r2SCAN+rVV10 gives chromium disulfide [C2/m] a formation energy of -0.86 eV per atom.
PBEsol predicts that HgMgS2 [R3m] has a formation energy of -0.79 eV per atom.
In experiments on Na5Al3F14 (P4/mnc), the formation enthalpy is -7580 kJ/mol (298 K, thermochemical tables). r²SCAN gives Na5Al3F14 [P4/mnc] a formation energy of -3.52 eV per atom.
r2SCAN+D4 predicts that Cl9I3Nb4Te4 [P1] has a formation energy of -1.10 eV per atom.
r²SCAN predicts that PaPt3 [Pm-3m] has a formation energy of -0.92 eV per atom.
r²SCAN gives BaCrSe2 [Pmmn] a formation energy of -1.52 eV per atom.
r²SCAN predicts that NbS5Se3W3 [Pm] (remark: doubtful: it includes the strain energy of another functional's geometry) has a formation energy of -0.73 eV per atom.
LDA predicts that ordered Rb0.25Na0.75Br [Pm-3m] has a formation energy of -1.78 eV per atom.
Experimentally, NH4Br (solid, Pm-3m) has a formation enthalpy of -270.3 kJ/mol (298 K). r2SCAN+rVV10 gives ammonium bromide phase III a formation energy of -0.60 eV per atom.
r²SCAN predicts that B2CoTiV [Cmmm] has a formation energy of -0.75 eV per atom.
r2SCAN+U predicts that AlNa2NiO4 [C2/m] has a formation energy of -2.10 eV per atom.
r²SCAN predicts that Ca2LiSi [P63/mmc] has a formation energy of -0.30 eV per atom.